DFT results

orthorhombic Cd₃₁MoTe₂₄Se₈ (Cmm2, no. 35) by r²SCAN+rVV10 (remark: the magnetic order is undecided) → maximum magnetic moment on an individual atom 2.58 μB, saturation magnetisation μ_0M_s 0.02 T, energy of the lowest non-ferromagnetic order relative to the ferromagnetic state 0.0 meV per magnetic atom
hexagonal Li₃(O₂)₂ (P6̄m2, no. 187) by r²SCAN (remark: the magnetic order is undecided) → maximum magnetic moment on an individual atom 0.33 μB, saturation magnetisation μ_0M_s 0.19 T, energy of the lowest non-ferromagnetic order relative to the ferromagnetic state 0.0 meV per magnetic atom
tetragonal FeIr₈ (I4/mmm, no. 139) by r²SCAN → maximum magnetic moment on an individual atom 3.07 μB, saturation magnetisation μ_0M_s 0.17 T, magnitude of the spin polarisation of the Fermi-level density of states 17 %, energy of the lowest non-ferromagnetic order relative to the ferromagnetic state 103 meV per magnetic atom
Bi24NbSb7S48 (P1) by r²SCAN+rVV10 → maximum magnetic moment on an individual atom 1.16 μB, saturation magnetisation μ_0M_s 0.00 T, energy of the lowest non-ferromagnetic order relative to the ferromagnetic state -1.9 meV per magnetic atom
tetragonal La₁₁Cr₄HfN₂₀ (P4, no. 75) by r²SCAN (remark: the magnetic order is undecided) → maximum magnetic moment on an individual atom 0.20 μB, saturation magnetisation μ_0M_s 0.02 T, magnitude of the spin polarisation of the Fermi-level density of states 73 %, energy of the lowest non-ferromagnetic order relative to the ferromagnetic state 1 meV per magnetic atom
monoclinic CoHfS₃ (P2₁/m, no. 11) by r²SCAN+rVV10 → maximum magnetic moment on an individual atom 2.14 μB, saturation magnetisation μ_0M_s 0.00 T
orthorhombic MnCrF₇ (C222₁, no. 20) by r²SCAN+U+rVV10 → maximum magnetic moment on an individual atom 2.39 μB, saturation magnetisation μ_0M_s 0.00 T, energy of the lowest non-ferromagnetic order relative to the ferromagnetic state -10 meV per magnetic atom
orthorhombic FeGa₂Ge (Cmcm, no. 63) by r²SCAN → maximum magnetic moment on an individual atom 2.13 μB, saturation magnetisation μ_0M_s 0.00 T, magnitude of the spin polarisation of the Fermi-level density of states 0.00 %, energy of the lowest non-ferromagnetic order relative to the ferromagnetic state -136.7 meV per magnetic atom
trigonal Sc₂CoCuSn₂ (P3m1, no. 156) by r²SCAN → maximum magnetic moment on an individual atom 1.53 μB, saturation magnetisation μ_0M_s 0.00 T, magnitude of the spin polarisation of the Fermi-level density of states 0.00 %, energy of the lowest non-ferromagnetic order relative to the ferromagnetic state -77 meV per magnetic atom
CaCuO2 (Cmcm) by r²SCAN+U → maximum magnetic moment on an individual atom 0.59 μB, saturation magnetisation μ_0M_s 0.00 T, energy of the lowest non-ferromagnetic order relative to the ferromagnetic state -153 meV per magnetic atom; vs experiment: CaCuO2 (P4/mmm): ordered moment 0.51 μB (for Cu)
tetragonal Cu₂CoGeSe₄ (I4̄, no. 82) by r²SCAN → maximum magnetic moment on an individual atom 2.25 μB, saturation magnetisation μ_0M_s 0.00 T, energy of the lowest non-ferromagnetic order relative to the ferromagnetic state -34 meV per magnetic atom
Ti2CoNi (Fm-3m) by r²SCAN → maximum magnetic moment on an individual atom 1.45 μB, saturation magnetisation μ_0M_s 0.05 T, magnitude of the spin polarisation of the Fermi-level density of states 2 %, energy of the lowest non-ferromagnetic order relative to the ferromagnetic state 57 meV per magnetic atom
tetragonal MnB (I4₁/amd, no. 141) by r²SCAN → maximum magnetic moment on an individual atom 2.25 μB, saturation magnetisation μ_0M_s 1.52 T, magnitude of the spin polarisation of the Fermi-level density of states 6 %, energy of the lowest non-ferromagnetic order relative to the ferromagnetic state 11 meV per magnetic atom; vs experiment: MnB (Pnma): saturation moment per atom 0.9153 μB (polycrystal, 96.2% dense, 5 K, SQUID magnetometry)
trigonal Sr₅O₃ (P3̄, no. 147) by r²SCAN (remark: the magnetic order is undecided) → maximum magnetic moment on an individual atom 0.09 μB, saturation magnetisation μ_0M_s 0.00 T, magnitude of the spin polarisation of the Fermi-level density of states 4 %
tetragonal Pb₂TiVO₆ (P4mm, no. 99) by r²SCAN+U → maximum magnetic moment on an individual atom 0.71 μB, saturation magnetisation μ_0M_s 0.00 T, energy of the lowest non-ferromagnetic order relative to the ferromagnetic state -6 meV per magnetic atom
BiRuO4 (P21) by r²SCAN+rVV10 → maximum magnetic moment on an individual atom 1.28 μB, saturation magnetisation μ_0M_s 0.00 T, energy of the lowest non-ferromagnetic order relative to the ferromagnetic state -92.1 meV per magnetic atom
Ta2MnAl3 (R-3m) by r²SCAN → maximum magnetic moment on an individual atom 2.91 μB, saturation magnetisation μ_0M_s 0.00 T, magnitude of the spin polarisation of the Fermi-level density of states 0.00 %, energy of the lowest non-ferromagnetic order relative to the ferromagnetic state -13 meV per magnetic atom
orthorhombic BiCrO₃ by r²SCAN+U → maximum magnetic moment on an individual atom 2.41 μB, saturation magnetisation μ_0M_s 0.00 T, energy of the lowest non-ferromagnetic order relative to the ferromagnetic state -30 meV per magnetic atom; vs experiment: BiCrO3 (C2/c): saturation moment per atom 0.01 μB (in a saturating field, approximate weak net moment of antiferromagnet, below 120 K); BiCrO3 (monoclinic distorted perovskite, C2/c): ordered moment 2.55 μB (powder, for Cr, neutron diffraction)
monoclinic Fe₃ZnB₂ (C2/m, no. 12) by r²SCAN (remark: the magnetic order is undecided) → maximum magnetic moment on an individual atom 2.26 μB, saturation magnetisation μ_0M_s 0.00 T, magnitude of the spin polarisation of the Fermi-level density of states 0.00 %, energy of the lowest non-ferromagnetic order relative to the ferromagnetic state -3 meV per magnetic atom
orthorhombic V₃Ni₉Cu₂ (Cmmm, no. 65) by r²SCAN (remark: the magnetic order is undecided) → maximum magnetic moment on an individual atom 0.49 μB, saturation magnetisation μ_0M_s 0.00 T, magnitude of the spin polarisation of the Fermi-level density of states 0.00 %, energy of the lowest non-ferromagnetic order relative to the ferromagnetic state -3.9 meV per magnetic atom
CrZr2AsSe4 (C2/m) by r²SCAN+rVV10 (remark: the magnetic order is undecided) → maximum magnetic moment on an individual atom 3.37 μB, saturation magnetisation μ_0M_s 0.00 T, magnitude of the spin polarisation of the Fermi-level density of states 0.00 %, energy of the lowest non-ferromagnetic order relative to the ferromagnetic state -1.1 meV per magnetic atom
cubic ZnMn₃O₄ (P4̄3m, no. 215) by r²SCAN+U → maximum magnetic moment on an individual atom 4.02 μB, saturation magnetisation μ_0M_s 0.00 T, energy of the lowest non-ferromagnetic order relative to the ferromagnetic state -131 meV per magnetic atom
VPd3 (P63/mmc) by r²SCAN → maximum magnetic moment on an individual atom 1.70 μB, saturation magnetisation μ_0M_s 0.00 T, magnitude of the spin polarisation of the Fermi-level density of states 0.00 %, energy of the lowest non-ferromagnetic order relative to the ferromagnetic state -58 meV per magnetic atom
Mo5Mn6Si8 (Pnma) by r²SCAN (remark: the magnetic order is undecided) → maximum magnetic moment on an individual atom 2.76 μB, saturation magnetisation μ_0M_s 0.70 T, magnitude of the spin polarisation of the Fermi-level density of states 0.00 %, energy of the lowest non-ferromagnetic order relative to the ferromagnetic state 3 meV per magnetic atom
LaFeGeO5 (C2/c) by r²SCAN → maximum magnetic moment on an individual atom 3.75 μB, saturation magnetisation μ_0M_s 0.00 T, energy of the lowest non-ferromagnetic order relative to the ferromagnetic state -171 meV per magnetic atom
triclinic Cu₂Mg(PO₄)₂ (P1, no. 1) by r²SCAN+U → maximum magnetic moment on an individual atom 0.76 μB, saturation magnetisation μ_0M_s 0.00 T, energy of the lowest non-ferromagnetic order relative to the ferromagnetic state -4 meV per magnetic atom
hexagonal TiNbS₄ (P6₃/mmc, no. 194) by r²SCAN+rVV10 → maximum magnetic moment on an individual atom 0.42 μB, saturation magnetisation μ_0M_s 0.00 T, magnitude of the spin polarisation of the Fermi-level density of states 0.00 %, energy of the lowest non-ferromagnetic order relative to the ferromagnetic state -10 meV per magnetic atom
tetragonal LiBa₂Sr (P4mm, no. 99) by r²SCAN → maximum magnetic moment on an individual atom 0.06 μB, saturation magnetisation μ_0M_s 0.01 T, magnitude of the spin polarisation of the Fermi-level density of states 10 %
hexagonal Zr₃Ti₂CuBi₃ (P6₃/mcm, no. 193) by r²SCAN+rVV10 (remark: the magnetic order is undecided) → maximum magnetic moment on an individual atom 0.32 μB, saturation magnetisation μ_0M_s 0.00 T, magnitude of the spin polarisation of the Fermi-level density of states 0.00 %, energy of the lowest non-ferromagnetic order relative to the ferromagnetic state -1 meV per magnetic atom
tetragonal ReFePt₂ (I4/mmm, no. 139) by r²SCAN (remark: the magnetic order is undecided) → maximum magnetic moment on an individual atom 3.03 μB, saturation magnetisation μ_0M_s 0.54 T, magnitude of the spin polarisation of the Fermi-level density of states 11 %, energy of the lowest non-ferromagnetic order relative to the ferromagnetic state 7 meV per magnetic atom
BaTiO (P4/nmm) by r²SCAN → maximum magnetic moment on an individual atom 0.52 μB, saturation magnetisation μ_0M_s 0.00 T, magnitude of the spin polarisation of the Fermi-level density of states 0.00 %, energy of the lowest non-ferromagnetic order relative to the ferromagnetic state -55 meV per magnetic atom
tetragonal W₂FeB₂ (P4/mbm, no. 127) by r²SCAN → maximum magnetic moment on an individual atom 2.39 μB, saturation magnetisation μ_0M_s 0.00 T, magnitude of the spin polarisation of the Fermi-level density of states 0.00 %, energy of the lowest non-ferromagnetic order relative to the ferromagnetic state -64 meV per magnetic atom